Computed values

YbGa5 [I4/mmm] by r²SCAN + SOC (remark: The undoped crystal's own electrons and holes change the coefficient by 10 μV/K or more up to 10²¹ per cm³ at 300 K, up to 10²¹ at 600 K and up to 10²¹ at 900 K, and the second set's often at heavier doping and lower temperature too. Those values, of which some even have their sign reversed, hang on the overlap, and on giving electrons and holes the same relaxation time. r2SCAN can close a real gap) → σa/τ (undoped, 300 K) 400 ×10¹⁸ per Ω m s, σa/τ (undoped, 600 K) 390 ×10¹⁸ per Ω m s, σa/τ (undoped, 900 K) 400 ×10¹⁸ per Ω m s, ratio of c-axis electrical conductivity to relaxation time at 300 K without doping 100 ×10¹⁸ per Ω m s, ratio of c-axis electrical conductivity to relaxation time at 600 K without doping 100 ×10¹⁸ per Ω m s, ratio of c-axis electrical conductivity to relaxation time at 900 K without doping 100 ×10¹⁸ per Ω m s
cubic SrSnO3 [Pm-3m] by HSE06 → calculated band gap Eg 3.21 eV; vs experimental value: SrSnO3 (perovskite, Pnma): optical gap = 4.06 eV
Sc6PuO12 [R-3] by r2SCAN → ab-plane hole mass 29 m_e, hole effective mass along [001] 11 m_e
KCuPaS3 [Cmcm] by r2SCAN → hull distance 0.0 meV per atom, cohesive energy of the solid 4.87 eV/atom, crystallographic density Dx 4.88 g/cm^3, E_form (SOC) -1.534 eV/atom
a-Ge30Te9Se61 by r²SCAN+rVV10 (remark: a learned potential made the glass) → average Born effective charge of Ge 2.39 e, average Born effective charge of Se -1.21 e, average Born effective charge of Te 0.22 e
ordered Mg0.5Zn0.5SnAs2 [I-4], biaxially strained by +1% in the (100) plane by r2SCAN → frequency of the lowest Γ-point optical mode (negative values denote imaginary frequencies) 65.93 1/cm
ordered Ba0.5Ca1.5Ni [C2/m] by r²SCAN+rVV10 → saturation magnetisation μ_0M_s 0.012 T, electron spin polarisation at εF -1 %
Mn2NiMg3 [P4/mmm], on the lattice of Mn2NiAl3 by PBEsol+DMFT → maximum PM-phase persistent d-shell moment 2.727 μ_B, maximum equal-time d-shell moment 3.020 μ_B
tetragonal AlInAs2 (100) [zincblende (110)]/hexagonal MoTe2 (0001) heterointerface, lattice match 2 by r²SCAN+rVV10 with HSE06 band edges → barrier height for holes going from AlInAs2 to MoTe2 -0.203 eV, barrier height for electrons going from MoTe2 to AlInAs2 -0.0138 eV
Hg2InSe [C2/m] by r²SCAN+rVV10 → fraction of incident sunlight absorbed by an opaque specimen 56 %, fraction of daylight transmitted by a 10-nm-thick film 26 %, spectral width of the hyperbolic regime 0.00 eV, absorptive part ε2 of the interband dielectric function averaged from 800 to 2500 nm 3.6
RbCuPaSe3 [Cmcm] by r²SCAN+rVV10 shifted to the HSE06 gap → static index of refraction (electronic only) 2.35, electronic dielectric constant 5.53, optical constant n at 589 nm 2.54, optical birefringence (λ → ∞) 0.233, optical birefringence at 589 nm 0.374, direct absorption onset at α = 1 μm⁻¹ 2.21 eV
Mg2HgSe3 [Cc], antimony on the selenium site by the study of a defect (r²SCAN+rVV10, along one configuration coordinate) → full width at half maximum of the defect emission at 300 K 0.36 eV, Huang-Rhys factor of the defect 16.6
PtSSe [P-3m1], ultrathin sheet, number of layers: 2 by rVV10 → cleavage energy 0.52 J m-2
hexagonal YCuO2 (11-20) grown on orthorhombic Sr2In2O5 (100) by r²SCAN+rVV10 → minimum interfacial distance 1.85 Å, dipole-induced potential shift at the interface -1.55 eV
zinc-blende ZnPo by HSE06 → electronic dielectric constant 10.5, refractive index n 3.24, birefringence Δn 0.000, R (below Eg) 0.279, clamped-ion polarisability 11.3 Å³ per formula unit
LiBaGaSb2 [I-4m2] by r²SCAN+rVV10 → principal EFG component Vzz at the Li site -0.063 ×10²¹ V/m², asymmetry parameter of the electric field gradient at Li 0.00, Li quadrupolar coupling magnitude 0.061 MHz, Li NQR frequency ν_NQR (highest line) 0.030 MHz, principal EFG component Vzz at the Ba site 0.53 ×10²¹ V/m², asymmetry parameter of the electric field gradient at Ba 0.00
Zr6TiPd [I4/mmm] by r2SCAN → electron occupation of the 4d subshell per zirconium atom 3.1, normalized first moment of the occupied Zr 4d projected density of states about EF -1.41 eV, electron occupation of the 3d subshell per titanium atom 2.9, normalized first moment of the occupied Ti 3d projected density of states about EF -1.12 eV, electron occupation of the 4d subshell per palladium atom 9.2, normalized first moment of the occupied Pd 4d projected density of states about EF -3.69 eV
AsP [P-3m1], P = 6 GPa by LDA (VWN) → calculated band gap Eg 0.00 eV; vs experimental value: P0.5As0.5 (alloy, Cmce) at ambient pressure: band gap = 0.26 eV (absorption edge from polarised infrared reflection)
Ba3InO [Pm-3m] by r²SCAN+rVV10 → calculated band gap Eg 0.00 eV
YSc9Zr2 [P4/mmm] by r2SCAN → yttrium 4d density of states at the Fermi energy per eV per yttrium atom 0.87, scandium 3d density of states at the Fermi energy per eV per scandium atom 0.64, zirconium 4d density of states at the Fermi energy per eV per zirconium atom 0.89
Sr10CuRu4O20 [I4/m] by r2SCAN → ab-plane effective electron mass 3.4 m_e
Rb3Cd2F7 [I4/mmm] by r2SCAN → principal EFG component Vzz at the Cd site -1.79 ×10²¹ V/m², asymmetry parameter of the electric field gradient at Cd 0.00
ScHf2Co4Si4 [Immm] by r2SCAN → intraband plasma frequency 2.55 eV, rms Fermi velocity ⟨v_F²⟩^(1/2) 2.77 ×10⁵ m/s, bulk resistivity × electron mean free path 22.9 ×10⁻¹⁶ Ω m², smallest principal plasma frequency 1.92 eV, largest principal plasma frequency 3.20 eV, product of resistivity and electron mean free path along the most favourable axis 16.0 ×10⁻¹⁶ Ω m²
PtGaCrO6 [P42nm] by r2SCAN → principal EFG component Vzz at the Ga site 2.49 ×10²¹ V/m², asymmetry parameter of the electric field gradient at Ga 0.53, Ga quadrupolar coupling magnitude 10.3 MHz, Ga NQR frequency ν_NQR (highest line) 5.37 MHz, principal EFG component Vzz at the Cr site -6.45 ×10²¹ V/m², asymmetry parameter of the electric field gradient at Cr 0.58
Sc2BiSe [R-3m] by r2SCAN → calculated Eg (with SOC) 0.00 eV
Sr4ZnIn3 [P4/mmm] by r2SCAN → optical absorption per unit volume of a small spherical particle in water between 400 and 700 nm 31 μm²/μm³, optical absorption per unit volume of a small spherical particle in water between 700 and 1350 nm 6.9 μm²/μm³
Mg3Si4O10(O2) [Cc] by r²SCAN+U, scaled to measurement → Mn²⁺ luminescence energy from r2SCAN+U 1.54 eV
ordered In0.5Al0.5P [I-42d] by HSE06 with spin-orbit coupling where it matters, at 300 K → valence-band DOS effective mass md* from HSE06 0.96 m_e
MgSc6HfO12 [C2], neutral hafnium-on-scandium antisite defect (site 2 of 4), 40-atom simulation cell by LDA → calculated widest gap in the density of states around EF 3.142 eV, calculated HOMO-LUMO gap 0.058 eV
RbSn2(AsO4)3 [R-3c] by r2SCAN → electron occupation of the 4s subshell per arsenic atom 0.5, centroid of the occupied As 4s PDOS (E_VBM = 0) -8.54 eV, electron occupation of the 4p subshell per arsenic atom 1.2, centroid of the occupied As 4p PDOS (E_VBM = 0) -4.50 eV, electron occupation of the 2p subshell per oxygen atom 5.0, centroid of the occupied O 2p PDOS (E_VBM = 0) -2.11 eV
RbCoTiTe3 [P21/m] by r²SCAN+rVV10 → magnetic moment per atom 0.00 μB/atom
YAg2F6 [Immm] by r2SCAN → average spin moment ms per Ag site including the moments it induces 0.50 μ_B